DFT results

When monoclinic Ag2TiCrS4 in P2/m is calculated with DFT-PBEsol (remark: without LO-TO splitting), the highest zone-center phonon is 459 cm⁻¹.
When BaSi2 (orthorhombic, Pnma) is measured, the highest zone-centre phonon is 486 cm⁻¹ (film, Raman microscopy). When trigonal BaSi2 is calculated with DFT-HSE06 (remark: without LO-TO splitting), the highest zone-center phonon is 411 cm⁻¹.
When cubic LiYAuIn in F-43m is calculated with PET-OMat-S (machine-learned potential) (remark: without LO-TO splitting), the highest zone-center phonon is 305 cm⁻¹.
We ran DFT-r2SCAN on Zr5RuSb3 in P63/mcm (remark: has imaginary modes; without LO-TO splitting) and found that its highest zone-center phonon is 251 cm⁻¹.